Computed values

Formula  Space group  Case  Method  Remark  Result  measured
Ga8As7P  F-43m, no. 216  O_As center, Wyck. 4a, frac. coords. 0 0 0, most defect-favoring growth limit  r2SCAN with HSE06 band edges  further charges may be stable  midgap formation energy 2.37 eV  -
BeMg2Zn2SeTe4  Cm, no. 8  -  PET-OMat-S+D3(BJ) (machine-learned potential)  -  E_f -0.6 eV per atom  -
BaPd5P2  Immm, no. 71  -  r²SCAN  -  real permittivity ε′ at 633 nm 3.8; imaginary part of the dielectric constant at a wavelength of 633 nm 11  -
Sr2Ag4In3Al  P-4m2, no. 115  -  r²SCAN  metallic, and in good metals electrons carry most of the heat  minimum lattice thermal conductivity 0.39 W/(m K)  -
InGaZnO4  P2/m  Li on Zn's site next to interstitial F, an ordered alloy  r²SCAN  Li_Zn–F_i(0) can rearrange into a lower defect; Li_Zn–F_i can rearrange into a lower defect; F_i can rearrange into a lower defect  Eb for (Li_Zn-F_i)^{0} from Li_Zn^{0} + F_i^{0} (positive means attraction) 0.34 eV  -
UB2O6  C2/c  holes  HSE06 + spin-orbit coupling  -  absolute Seebeck coefficient S(T = 900 K) at doping level N = 1e+18 cm⁻³ 808 μV K⁻¹; absolute Seebeck coefficient S(T = 900 K) at doping level N = 1e+19 cm⁻³ 610 μV K⁻¹; absolute Seebeck coefficient S(T = 900 K) at doping level N = 1e+20 cm⁻³ 412 μV K⁻¹; absolute Seebeck coefficient S(T = 900 K) at doping level N = 1e+21 cm⁻³ 215 μV K⁻¹  -
Cs2CdSnBr6  Fm-3m  -  r2SCAN+rVV10  -  E_above_hull 11 meV/atom; crystal binding energy relative to isolated atoms 2.94 eV per atom; mass density 4.53 g/cc; ΔEf with SOC -1.410 eV per atom  -
Sr2Si5N8  Pmn2_1, no. 31  (112) facet  r²SCAN  may be polar  γ_surf 2.1 J/m2  -
orthorhombic MgSiN2  Pna2_1, no. 33  p-type conduction  PBEsol on HSE06 bands  -  a-axis drift mobility (300 K) 18 cm²/(V s); 300 K charge-carrier drift mobility parallel to the b-axis 24 cm²/(V s); c-axis drift mobility (300 K) 31 cm²/(V s)  -
Ge2Cd2SeTe3  P3m1  on the lattice of Ge2Zn2SeTe3  LDA  -  electronic DOS in a window of about ±0.2 eV centered on the Fermi energy 0.266 states/eV per atom  -
LaCo2As2  Fmmm  -  LDA  -  net magnetic moment μ 0.3 μB per atom  LaCo2As2 (I4/mmm): saturation moment per atom = 0.2 μB (single crystal, 2 K, magnetization against field)
BaLaMnN4  P2_1/m, no. 11  -  r2SCAN + spin-orbit coupling  -  VB spin splitting 0.00 meV; coefficient α of the SOC-induced valence-band spin splitting 0.00 eV Å; conduction-electron spin splitting 0.00 meV; k-linear conduction-band spin-splitting coefficient 0.00 eV Å  -